{"formula": "Ga₃Pd₂", "sg": "P3̄m1, no. 164", "xc": "r2SCAN meta-GGA", "density of electronic states at εF [per eV per atom]": 0.28}
{"formula": "Sc₂GeSe₄", "sg": "C2/m, no. 12", "xc": "DFT (PBEsol)", "volume [Å3/atom]": 23.6}
{"formula": "B₂TeO₅", "sg": "C2/c, no. 15", "xc": "r²SCAN+rVV10", "2p orbital population per B atom (occupied states)": 1.1, "mean energy of the filled boron 2p states measured from the valence band edge [eV]": -4.81, "5s orbital population per Te atom (occupied states)": 1.5, "mean energy of the filled tellurium 5s states measured from the valence band edge [eV]": -8.23, "5p orbital population per Te atom (occupied states)": 1.8, "mean energy of the filled tellurium 5p states measured from the valence band edge [eV]": -4.58}
{"formula": "ordered Hf₀.₅Zr₀.₅O₂", "sg": "P1̄, no. 2", "case": "Hf vacancy defect", "xc": "r²SCAN with HSE06 band edges", "remark": "further charges may be stable", "full width at half maximum of the emission band at room temperature for electron capture at charge -3 [eV]": 0.73}
{"formula": "Cu2CdGeTe2S2", "sg": "C2", "case": "interstitial Cl", "xc": "the study of a defect (r²SCAN, against HSE06's band edges)", "formation energy of the defect with the Fermi level at mid-gap, under growth conditions that favour it [eV]": 2.47, "formation energy of the interstitial with the Fermi level at midgap, referenced to the pure element [eV]": 0.96}
{"formula": "WTaTiGeC₂", "sg": "P6₃mc, no. 186", "xc": "r2SCAN meta-GGA", "enthalpy of formation [eV per atom]": -0.49}
{"formula": "Fe₂LiCs₅F₁₂", "sg": "R3̄m, no. 166", "xc": "r²SCAN+U", "volume [Å3/atom]": 19.8}
{"formula": "CrK₅O₄F₂", "sg": "Amm2, no. 38", "xc": "r²SCAN+U", "Curie–Weiss temperature [K]": -1.5}
{"formula": "Ca₇Ba₂", "sg": "P3̄1m, no. 162", "xc": "r2SCAN meta-GGA", "net magnetization [μB per atom]": 0.00}
{"formula": "Fe₉Mg₂Y", "sg": "R3̄m, no. 166", "xc": "PBEsol+DMFT at 600 K with a fixed double counting", "percentage of magnetic-ion-derived states at the poorer edge of the DMFT gap Eg, reported as 0 if Eg is zero or set by a wide band [%]": 0.00, "average long-lived magnetic moment of the Fe atoms from DMFT [μ_B]": 1.71}
{"formula": "germanium(IV) sulfate (Ge(SO₄)₂)", "sg": "C2/m, no. 12", "xc": "r²SCAN+rVV10", "B0 [GPa]": 26}
{"formula": "C₂N₂S", "sg": "Pbca, no. 61", "case": "+1% equibiaxial strain in (100)", "xc": "r²SCAN+D3(BJ)", "volume [Å3/atom]": 17.1, "observed": "unstrained C2N2S (Pbca): volume = 18.88 Å³/atom (diffraction)"}